First-principles data

formula & symmetry & method & r²SCAN-calculated energy gap at room temperature [eV] & expt. \\
\hline
monoclinic GaAlO3 & C2/m & r2SCAN & 3.25 & GaAlO3 (alloy, R-3c): band gap 6.45 eV (film, XPS energy-loss onset) \\